Simulation summary

Mg3CoO4 (space group Pm-3m); PBE+U; volumetric mass density: 4.19 g cm⁻³
delafossite CuInO2 (space group R-3m), at 9 GPa; DFT (PBEsol); volume change: -6.084 %
strontiofluorite (SrF2); DFT (PBEsol); average volume per atom: 16.0 Å³/atom [experiment: volume = 15.54 Å³/atom (diffraction)]
Rb2TcOF4 (space group P4/mmm); r2SCAN meta-GGA; volumetric mass density: 3.95 g cm⁻³; cohesive energy: 4.38 eV atom⁻¹
Na5Li4NS3 (space group P-43m), gap: G0W0; the Bethe-Salpeter equation (on r2SCAN's bands, from G0W0's gap); calculated energy of the lowest optically active exciton (with Eg from G0W0): 3.15 eV
CeTi2Si (space group Cmcm); r2SCAN meta-GGA; average volume per atom: 20.9 Å³/atom
MnVTe2 (space group P-3m1); r2SCAN meta-GGA; volumetric mass density: 6.32 g cm⁻³; cohesive energy: 3.70 eV atom⁻¹
wurtzite ZnO (space group P63mc), +2.4% (0001) biaxial strain; DFT (PBEsol); C13: 99.60 GPa; C33: 170.0 GPa; C44: 39.76 GPa; E(ε) − E(0): 7.795 meV/atom; direction-averaged in-plane stress σip (positive for tension): 4.893 GPa; VRH Poisson's ratio: 0.359 [experiment: ZnO (P63mc): C44 = 42.5 GPa (at room temperature, on a single crystal); unstrained ZnO (P63mc): Poisson's ratio = 0.351 (ceramic, 298 K, 0.5% porosity); unstrained ZnO (hexagonal, P63mc): C33 = 221 GPa (single crystal, 293 K, ultrasonic); unstrained ZnO (zincite, P63mc): C13 = 105.1 GPa (single crystal, 298 K)]
MgBeSi (space group P4/nmm); r2SCAN meta-GGA; volumetric mass density: 2.28 g cm⁻³; energy relative to competing phases: 109 meV/atom; cohesive energy: 3.39 eV atom⁻¹; N(EF): 0.18 per eV per atom
PbHfO3 (space group I4cm); r2SCAN meta-GGA; net magnetic moment μ: 0.00 μ_B/atom
β-BaB4O7; r2SCAN+rVV10; volumetric mass density: 4.59 g cm⁻³; energy relative to competing phases: -39 meV/atom; cohesive energy: 6.82 eV atom⁻¹ [experiment: BaB4O7 (monoclinic, P21/c): density = 3.57 g/cm³ (single crystal)]
KLiTe (space group Pnma); HSE06+D3; average volume per atom: 26.3 Å³/atom [experiment: KLiTe (P4/nmm): volume = 30.12 Å³/atom (diffraction)]
Mn4FeIr5 (space group P4/m); r2SCAN meta-GGA; average volume per atom: 13.5 Å³/atom
ScIn3Br6 (space group R-3); vdW-DF-cx; net magnetic moment μ: 0.00 μ_B/atom
CsCl-type IrAl, pressurized to 6 GPa; r2SCAN meta-GGA; electron-phonon coupling constant λ: 0.093; mean free path of electrons at 300 K: 133.8 nm
K2Cd2O3 (space group P21/c), N substitutional on O (NO); the study of a defect (r2SCAN, against HSE06's band edges); energy of formation of the defect with the Fermi energy at the gap centre, in the growth limit that favours it: 2.97 eV; classical carrier capture barrier ΔEb: 0.57 eV